crystal; space group; system; method; result; lab value
trigonal LaYIrI; P3̄m1, no. 164; -; a learned potential, harmonic, on a structure that the potential relaxed and DFT didn't; "frequency of the softest zone-centre optic mode with a machine-learning interatomic potential (negative when imaginary) 28 cm-1; maximum phonon frequency at Γ from a machine-learned interatomic potential (no NAC) 181 cm-1; lowest phonon frequency at cell-doubling wavevectors from a machine-learning potential (negative if imaginary) 16 cm-1; MLIP minimum phonon frequency ω_min (negative if imaginary, otherwise 0) 0 cm-1; maximum phonon frequency (machine-learning potential) 181 cm-1; mean phonon frequency ⟨ω⟩ (MLIP) 100 cm-1"; -
cubic La₃Au₃Sb₄; I4̄3d, no. 220; element: Sb; a learned potential, harmonic, on a structure that the potential relaxed and DFT didn't; "frequency of the softest zone-centre optic mode with a machine-learning interatomic potential (negative when imaginary) 55 cm-1; maximum phonon frequency at Γ from a machine-learned interatomic potential (no NAC) 161 cm-1; lowest phonon frequency at cell-doubling wavevectors from a machine-learning potential (negative if imaginary) 43 cm-1; MLIP minimum phonon frequency ω_min (negative if imaginary, otherwise 0) 0 cm-1; maximum phonon frequency (machine-learning potential) 164 cm-1; mean phonon frequency ⟨ω⟩ (MLIP) 108 cm-1"; -
BaNb3O6; P-62m; -; PET-MAD, harmonic, on a structure that the potential relaxed and DFT didn't; "frequency of the softest zone-centre optic mode with a machine-learning interatomic potential (negative when imaginary) 81 cm-1; maximum phonon frequency at Γ from a machine-learned interatomic potential (no NAC) 660 cm-1; lowest phonon frequency at cell-doubling wavevectors from a machine-learning potential (negative if imaginary) 41 cm-1; MLIP minimum phonon frequency ω_min (negative if imaginary, otherwise 0) 0 cm-1; maximum phonon frequency (machine-learning potential) 684 cm-1; mean phonon frequency ⟨ω⟩ (MLIP) 350 cm-1"; -
hexagonal niobium phosphide; P6̄m2, no. 187; -; PET-MAD, harmonic (on a structure that the potential relaxed and DFT didn't); "frequency of the softest zone-centre optic mode with a machine-learning interatomic potential (negative when imaginary) 344 cm-1; maximum phonon frequency at Γ from a machine-learned interatomic potential (no NAC) 351 cm-1; lowest phonon frequency at cell-doubling wavevectors from a machine-learning potential (negative if imaginary) 144 cm-1; MLIP minimum phonon frequency ω_min (negative if imaginary, otherwise 0) 0 cm-1; maximum phonon frequency (machine-learning potential) 392 cm-1; mean phonon frequency ⟨ω⟩ (MLIP) 256 cm-1"; NbP (I41md): highest zone-centre phonon = 391 cm⁻¹ (single crystal, Raman at room temperature)
orthorhombic Rb₃Mg₂PbBi₃; Pmmn, no. 59; -; a learned potential, harmonic, on a structure that the potential relaxed and DFT didn't; "frequency of the softest zone-centre optic mode with a machine-learning interatomic potential (negative when imaginary) 26 cm-1; maximum phonon frequency at Γ from a machine-learned interatomic potential (no NAC) 224 cm-1; lowest phonon frequency at cell-doubling wavevectors from a machine-learning potential (negative if imaginary) 12 cm-1; MLIP minimum phonon frequency ω_min (negative if imaginary, otherwise 0) 0 cm-1; maximum phonon frequency (machine-learning potential) 225 cm-1; mean phonon frequency ⟨ω⟩ (MLIP) 88 cm-1"; -
Li7Ba2Pd; R3m; element: Ba; PET-MAD, harmonic (on a structure that the potential relaxed and DFT didn't); "frequency of the softest zone-centre optic mode with a machine-learning interatomic potential (negative when imaginary) 32 cm-1; maximum phonon frequency at Γ from a machine-learned interatomic potential (no NAC) 361 cm-1; lowest phonon frequency at cell-doubling wavevectors from a machine-learning potential (negative if imaginary) 18 cm-1; MLIP minimum phonon frequency ω_min (negative if imaginary, otherwise 0) 0 cm-1; maximum phonon frequency (machine-learning potential) 368 cm-1; mean phonon frequency ⟨ω⟩ (MLIP) 186 cm-1"; -
monoclinic AgBe₂AlS₄; Cm, no. 8; -; a learned potential, harmonic, on a structure that the potential relaxed and DFT didn't; "frequency of the softest zone-centre optic mode with a machine-learning interatomic potential (negative when imaginary) -45 cm-1; maximum phonon frequency at Γ from a machine-learned interatomic potential (no NAC) 658 cm-1; lowest phonon frequency at cell-doubling wavevectors from a machine-learning potential (negative if imaginary) -40 cm-1; MLIP minimum phonon frequency ω_min (negative if imaginary, otherwise 0) -45 cm-1; maximum phonon frequency (machine-learning potential) 686 cm-1"; -
Pt4SiH2; I4/mmm; element: H; a learned potential, harmonic, on a structure that the potential relaxed and DFT didn't; "frequency of the softest zone-centre optic mode with a machine-learning interatomic potential (negative when imaginary) 73 cm-1; maximum phonon frequency at Γ from a machine-learned interatomic potential (no NAC) 702 cm-1; lowest phonon frequency at cell-doubling wavevectors from a machine-learning potential (negative if imaginary) 13 cm-1; MLIP minimum phonon frequency ω_min (negative if imaginary, otherwise 0) 0 cm-1; maximum phonon frequency (machine-learning potential) 709 cm-1; mean phonon frequency ⟨ω⟩ (MLIP) 273 cm-1"; -
orthorhombic HfZrH; Cmme, no. 67; element: H; PET-MAD, harmonic (on a structure that the potential relaxed and DFT didn't); "frequency of the softest zone-centre optic mode with a machine-learning interatomic potential (negative when imaginary) 86 cm-1; maximum phonon frequency at Γ from a machine-learned interatomic potential (no NAC) 1430 cm-1; lowest phonon frequency at cell-doubling wavevectors from a machine-learning potential (negative if imaginary) 66 cm-1; MLIP minimum phonon frequency ω_min (negative if imaginary, otherwise 0) 0 cm-1; maximum phonon frequency (machine-learning potential) 1483 cm-1; mean phonon frequency ⟨ω⟩ (MLIP) 537 cm-1"; -
HfBH; R-3m; -; PET-MAD, harmonic (on a structure that the potential relaxed and DFT didn't); "frequency of the softest zone-centre optic mode with a machine-learning interatomic potential (negative when imaginary) 123 cm-1; maximum phonon frequency at Γ from a machine-learned interatomic potential (no NAC) 1358 cm-1; lowest phonon frequency at cell-doubling wavevectors from a machine-learning potential (negative if imaginary) 50 cm-1; MLIP minimum phonon frequency ω_min (negative if imaginary, otherwise 0) 0 cm-1; maximum phonon frequency (machine-learning potential) 1359 cm-1; mean phonon frequency ⟨ω⟩ (MLIP) 643 cm-1"; -
orthorhombic calcium metaborate; Pbcn, no. 60; element: Ca; a learned potential, harmonic, on a structure that the potential relaxed and DFT didn't; "frequency of the softest zone-centre optic mode with a machine-learning interatomic potential (negative when imaginary) 77 cm-1; maximum phonon frequency at Γ from a machine-learned interatomic potential (no NAC) 1630 cm-1; lowest phonon frequency at cell-doubling wavevectors from a machine-learning potential (negative if imaginary) 46 cm-1; MLIP minimum phonon frequency ω_min (negative if imaginary, otherwise 0) 0 cm-1; maximum phonon frequency (machine-learning potential) 1643 cm-1; mean phonon frequency ⟨ω⟩ (MLIP) 599 cm-1"; -
ScTaO4; I-4m2; -; PET-MAD, harmonic (on a structure that the potential relaxed and DFT didn't); "frequency of the softest zone-centre optic mode with a machine-learning interatomic potential (negative when imaginary) 104 cm-1; maximum phonon frequency at Γ from a machine-learned interatomic potential (no NAC) 672 cm-1; lowest phonon frequency at cell-doubling wavevectors from a machine-learning potential (negative if imaginary) 34 cm-1; MLIP minimum phonon frequency ω_min (negative if imaginary, otherwise 0) 0 cm-1; maximum phonon frequency (machine-learning potential) 888 cm-1; mean phonon frequency ⟨ω⟩ (MLIP) 368 cm-1"; -
Ruddlesden–Popper potassium tetrafluoronickelate(II); -; element: Ni; PET-OMat, harmonic (on a structure that the potential relaxed and DFT didn't); "frequency of the softest zone-centre optic mode with a machine-learning interatomic potential (negative when imaginary) 106 cm-1; maximum phonon frequency at Γ from a machine-learned interatomic potential (no NAC) 414 cm-1; lowest phonon frequency at cell-doubling wavevectors from a machine-learning potential (negative if imaginary) 45 cm-1; MLIP minimum phonon frequency ω_min (negative if imaginary, otherwise 0) 0 cm-1; maximum phonon frequency (machine-learning potential) 497 cm-1; mean phonon frequency ⟨ω⟩ (MLIP) 202 cm-1"; -
cubic silver fluoride; P2₁3, no. 198; -; PET-MAD, harmonic (on a structure that the potential relaxed and DFT didn't); "frequency of the softest zone-centre optic mode with a machine-learning interatomic potential (negative when imaginary) 12 cm-1; maximum phonon frequency at Γ from a machine-learned interatomic potential (no NAC) 236 cm-1; lowest phonon frequency at cell-doubling wavevectors from a machine-learning potential (negative if imaginary) -23 cm-1; MLIP minimum phonon frequency ω_min (negative if imaginary, otherwise 0) -23 cm-1; maximum phonon frequency (machine-learning potential) 302 cm-1"; -
triclinic CH₉P₂O₂N; P1, no. 1; -; PET-MAD, harmonic (on a structure that the potential relaxed and DFT didn't); "frequency of the softest zone-centre optic mode with a machine-learning interatomic potential (negative when imaginary) 70 cm-1; maximum phonon frequency at Γ from a machine-learned interatomic potential (no NAC) 3146 cm-1; lowest phonon frequency at cell-doubling wavevectors from a machine-learning potential (negative if imaginary) 25 cm-1; MLIP minimum phonon frequency ω_min (negative if imaginary, otherwise 0) 0 cm-1; maximum phonon frequency (machine-learning potential) 3146 cm-1; mean phonon frequency ⟨ω⟩ (MLIP) 1113 cm-1"; -
orthorhombic RbCuSe; Cmcm, no. 63; element: Cu; PET-OMAD, harmonic (on a structure that the potential relaxed and DFT didn't); "frequency of the softest zone-centre optic mode with a machine-learning interatomic potential (negative when imaginary) 26 cm-1; maximum phonon frequency at Γ from a machine-learned interatomic potential (no NAC) 338 cm-1; lowest phonon frequency at cell-doubling wavevectors from a machine-learning potential (negative if imaginary) 18 cm-1; MLIP minimum phonon frequency ω_min (negative if imaginary, otherwise 0) 0 cm-1; maximum phonon frequency (machine-learning potential) 342 cm-1; mean phonon frequency ⟨ω⟩ (MLIP) 109 cm-1"; -